r2SCAN meta-GGA run on GeS5Y7 (space group Cmcm) finished: distance to the convex hull = 20 meV/atom, energy of cohesion = 5.59 eV atom⁻¹, N(EF) = 0.48 per eV per atom, unrenormalized Sommerfeld coefficient γ0 = 14.7 mJ/(mol K²), ρ = 4.86 g/cm3
r2SCAN meta-GGA run on BiMg3Pd (space group P2_1/m) finished: distance to the convex hull = 90 meV/atom, energy of cohesion = 2.68 eV atom⁻¹, N(EF) = 0.30 per eV per atom, unrenormalized Sommerfeld coefficient γ0 = 3.55 mJ/(mol K²), ρ = 5.90 g/cm3, formation energy E_f calculated with spin–orbit coupling (SOC) = -0.361 eV atom⁻¹
r2SCAN meta-GGA run on Ca2Rh4InAs3 (space group P-4m2) finished: distance to the convex hull = 82 meV/atom, energy of cohesion = 4.48 eV atom⁻¹, N(EF) = 0.38 per eV per atom, unrenormalized Sommerfeld coefficient γ0 = 9.0 mJ/(mol K²), ρ = 7.51 g/cm3
r2SCAN meta-GGA run on B6Lu2Ni21 (space group Fm-3m) finished: distance to the convex hull = 0.0 meV/atom, energy of cohesion = 5.29 eV atom⁻¹, N(EF) = 0.51 per eV per atom, unrenormalized Sommerfeld coefficient γ0 = 34.8 mJ/(mol K²), ρ = 9.35 g/cm3
r2SCAN meta-GGA run on Y4Cu3Ga (space group R-3m) finished: distance to the convex hull = 39 meV/atom, energy of cohesion = 4.21 eV atom⁻¹, N(EF) = 0.63 per eV per atom, unrenormalized Sommerfeld coefficient γ0 = 11.84 mJ/(mol K²), ρ = 6.00 g/cm3
r2SCAN meta-GGA run on Ru5Si2TaZr2 (space group P4/mbm) finished: distance to the convex hull = 0.0 meV/atom, energy of cohesion = 6.77 eV atom⁻¹, N(EF) = 0.42 per eV per atom, unrenormalized Sommerfeld coefficient γ0 = 9.9 mJ/(mol K²), ρ = 9.96 g/cm3, formation energy E_f calculated with spin–orbit coupling (SOC) = -0.756 eV atom⁻¹
r2SCAN meta-GGA run on Na5Sn2 (space group R-3m) finished: distance to the convex hull = 0.0 meV/atom, energy of cohesion = 1.94 eV atom⁻¹, N(EF) = 0.25 per eV per atom, unrenormalized Sommerfeld coefficient γ0 = 4.20 mJ/(mol K²), ρ = 3.11 g/cm3, formation energy E_f calculated with spin–orbit coupling (SOC) = -0.242 eV atom⁻¹
r2SCAN meta-GGA run on MgPtSr (space group P-62m) finished: distance to the convex hull = 29 meV/atom, energy of cohesion = 3.83 eV atom⁻¹, N(EF) = 0.32 per eV per atom, unrenormalized Sommerfeld coefficient γ0 = 2.25 mJ/(mol K²), ρ = 7.09 g/cm3, formation energy E_f calculated with spin–orbit coupling (SOC) = -0.730 eV atom⁻¹
r2SCAN meta-GGA run on Ga2LaMg2Zn2 (space group R-3m) finished: distance to the convex hull = 21 meV/atom, energy of cohesion = 2.70 eV atom⁻¹, N(EF) = 0.22 per eV per atom, unrenormalized Sommerfeld coefficient γ0 = 3.64 mJ/(mol K²), ρ = 5.30 g/cm3
r2SCAN+rVV10 run on SrHf4Se8 (space group R-3m) finished: distance to the convex hull = 8 meV/atom, energy of cohesion = 5.51 eV atom⁻¹, N(EF) = 0.32 per eV per atom, unrenormalized Sommerfeld coefficient γ0 = 9.6 mJ/(mol K²), ρ = 6.74 g/cm3, formation energy E_f calculated with spin–orbit coupling (SOC) = -1.637 eV atom⁻¹
r2SCAN meta-GGA run on Nb5Ta2V (space group I4/mmm) finished: distance to the convex hull = 49 meV/atom, energy of cohesion = 6.57 eV atom⁻¹, N(EF) = 1.26 per eV per atom, unrenormalized Sommerfeld coefficient γ0 = 23.68 mJ/(mol K²), ρ = 10.33 g/cm3, formation energy E_f calculated with spin–orbit coupling (SOC) = 0.019 eV atom⁻¹
r2SCAN+rVV10 run on BrSiTh (space group P-3m1) finished: distance to the convex hull = 0.0 meV/atom, energy of cohesion = 5.49 eV atom⁻¹, N(EF) = 0.26 per eV per atom, unrenormalized Sommerfeld coefficient γ0 = 1.83 mJ/(mol K²), ρ = 7.07 g/cm3, formation energy E_f calculated with spin–orbit coupling (SOC) = -1.263 eV atom⁻¹
r2SCAN meta-GGA run on IrSbV6 (space group Pm-3) finished: distance to the convex hull = 83 meV/atom, energy of cohesion = 5.05 eV atom⁻¹, N(EF) = 1.03 per eV per atom, unrenormalized Sommerfeld coefficient γ0 = 19.44 mJ/(mol K²), ρ = 9.08 g/cm3, formation energy E_f calculated with spin–orbit coupling (SOC) = -0.343 eV atom⁻¹
r2SCAN meta-GGA run on GeRhTm (space group Pnma) finished: distance to the convex hull = 0.0 meV/atom, N(EF) = 0.36 per eV per atom, unrenormalized Sommerfeld coefficient γ0 = 2.55 mJ/(mol K²), ρ = 10.58 g/cm3
r2SCAN+rVV10 run on HoBi (space group Fm-3m) (remark: 4f levels left out) finished: distance to the convex hull = 0.0 meV/atom, N(EF) = 0.12 per eV per atom, unrenormalized Sommerfeld coefficient γ0 = 0.56 mJ/(mol K²), ρ = 10.22 g/cm3, formation energy E_f calculated with spin–orbit coupling (SOC) = -1.079 eV atom⁻¹ [measured: formation enthalpy = -224 kJ/mol (powder, 298 K, high-temperature direct synthesis calorimetry)]
r2SCAN meta-GGA run on HfKRhS3 (space group P2_1/m) finished: distance to the convex hull = 54 meV/atom, energy of cohesion = 4.97 eV atom⁻¹, N(EF) = 0.29 per eV per atom, unrenormalized Sommerfeld coefficient γ0 = 4.08 mJ/(mol K²), ρ = 5.15 g/cm3, formation energy E_f calculated with spin–orbit coupling (SOC) = -1.377 eV atom⁻¹
r2SCAN meta-GGA run on ScRuCu2 (space group P4/mmm) finished: distance to the convex hull = 89 meV/atom, energy of cohesion = 4.72 eV atom⁻¹, N(EF) = 0.51 per eV per atom, unrenormalized Sommerfeld coefficient γ0 = 4.84 mJ/(mol K²), ρ = 8.11 g/cm3
r2SCAN+rVV10 run on AuPdSb2Sr2 (space group P-6m2) finished: distance to the convex hull = 0.0 meV/atom, energy of cohesion = 3.96 eV atom⁻¹, N(EF) = 0.21 per eV per atom, unrenormalized Sommerfeld coefficient γ0 = 3.00 mJ/(mol K²), ρ = 7.29 g/cm3, formation energy E_f calculated with spin–orbit coupling (SOC) = -1.005 eV atom⁻¹
r2SCAN meta-GGA run on Ni2CuB (space group C2/m) finished: distance to the convex hull = 43 meV/atom, energy of cohesion = 5.02 eV atom⁻¹, N(EF) = 0.40 per eV per atom, unrenormalized Sommerfeld coefficient γ0 = 3.72 mJ/(mol K²), ρ = 8.38 g/cm3
r2SCAN+rVV10 run on As2La4SSe (space group Imma) finished: distance to the convex hull = 5 meV/atom, energy of cohesion = 5.74 eV atom⁻¹, N(EF) = 0.39 per eV per atom, unrenormalized Sommerfeld coefficient γ0 = 7.44 mJ/(mol K²), ρ = 6.04 g/cm3
r2SCAN meta-GGA run on Y3RhPd (space group P-1) finished: distance to the convex hull = 45 meV/atom, energy of cohesion = 5.10 eV atom⁻¹, N(EF) = 0.71 per eV per atom, unrenormalized Sommerfeld coefficient γ0 = 8.40 mJ/(mol K²), ρ = 6.57 g/cm3
r2SCAN+rVV10 run on Bi2Te3-type indium(III) telluride (In2Te3) (space group R-3m) finished: distance to the convex hull = 50 meV/atom, energy of cohesion = 2.93 eV atom⁻¹, N(EF) = 0.22 per eV per atom, unrenormalized Sommerfeld coefficient γ0 = 2.55 mJ/(mol K²), ρ = 6.57 g/cm3, formation energy E_f calculated with spin–orbit coupling (SOC) = -0.369 eV atom⁻¹ [measured: In2Te3 (F-43m): cohesive energy = 2.72 eV per atom (heats of formation), formation enthalpy = -47 kcal/mol (298 K); In2Te3 (fcc, F-43m): density = 5.78 g/cm³]
r2SCAN+U run on BaBiFeLaO6 (space group Cm) finished: distance to the convex hull = 99 meV/atom, N(EF) = 0.08 per eV per atom, unrenormalized Sommerfeld coefficient γ0 = 1.8 mJ/(mol K²), ρ = 7.39 g/cm3, formation energy E_f calculated with spin–orbit coupling (SOC) = -2.319 eV atom⁻¹
r2SCAN meta-GGA run on CsHg2N2O6 (space group P-1) finished: distance to the convex hull = 76 meV/atom, energy of cohesion = 3.18 eV atom⁻¹, N(EF) = 0.04 per eV per atom, unrenormalized Sommerfeld coefficient γ0 = 1.0 mJ/(mol K²), ρ = 4.87 g/cm3, formation energy E_f calculated with spin–orbit coupling (SOC) = -0.603 eV atom⁻¹
r2SCAN meta-GGA run on CaPtSi (space group P2_13) finished: distance to the convex hull = 0.0 meV/atom, energy of cohesion = 5.22 eV atom⁻¹, N(EF) = 0.18 per eV per atom, unrenormalized Sommerfeld coefficient γ0 = 1.26 mJ/(mol K²), ρ = 6.85 g/cm3, formation energy E_f calculated with spin–orbit coupling (SOC) = -1.055 eV atom⁻¹
r2SCAN meta-GGA run on La4Zn3In5 (space group Pm) finished: distance to the convex hull = 4 meV/atom, energy of cohesion = 3.29 eV atom⁻¹, N(EF) = 0.48 per eV per atom, unrenormalized Sommerfeld coefficient γ0 = 13.4 mJ/(mol K²), ρ = 6.94 g/cm3
r2SCAN meta-GGA run on FeMo2Ni6 (space group C2/m) finished: distance to the convex hull = 143 meV/atom, energy of cohesion = 4.81 eV atom⁻¹, N(EF) = 1.05 per eV per atom, unrenormalized Sommerfeld coefficient γ0 = 22.32 mJ/(mol K²), ρ = 9.51 g/cm3
r2SCAN meta-GGA run on Be5Co6Ge (space group Cmmm) finished: distance to the convex hull = 3 meV/atom, energy of cohesion = 4.46 eV atom⁻¹, N(EF) = 0.48 per eV per atom, unrenormalized Sommerfeld coefficient γ0 = 13.7 mJ/(mol K²), ρ = 7.22 g/cm3
r2SCAN meta-GGA run on As2Ir2Sr (space group I4/mmm) finished: distance to the convex hull = 123 meV/atom, energy of cohesion = 4.96 eV atom⁻¹, N(EF) = 0.35 per eV per atom, unrenormalized Sommerfeld coefficient γ0 = 4.10 mJ/(mol K²), ρ = 10.65 g/cm3, formation energy E_f calculated with spin–orbit coupling (SOC) = -0.593 eV atom⁻¹
r2SCAN meta-GGA run on Ba3Ga4In2 (space group P3m1) finished: distance to the convex hull = 52 meV/atom, energy of cohesion = 3.02 eV atom⁻¹, N(EF) = 0.39 per eV per atom, unrenormalized Sommerfeld coefficient γ0 = 8.37 mJ/(mol K²), ρ = 5.39 g/cm3
r2SCAN meta-GGA run on MgPd3Sc4 (space group P4/mmm) finished: distance to the convex hull = 45 meV/atom, energy of cohesion = 4.43 eV atom⁻¹, N(EF) = 0.65 per eV per atom, unrenormalized Sommerfeld coefficient γ0 = 12.32 mJ/(mol K²), ρ = 5.79 g/cm3
r2SCAN meta-GGA run on CaAu9Bi2 (space group R-3m) finished: distance to the convex hull = 35 meV/atom, energy of cohesion = 3.32 eV atom⁻¹, N(EF) = 0.37 per eV per atom, unrenormalized Sommerfeld coefficient γ0 = 10.3 mJ/(mol K²), ρ = 14.6 g/cm3, formation energy E_f calculated with spin–orbit coupling (SOC) = -0.183 eV atom⁻¹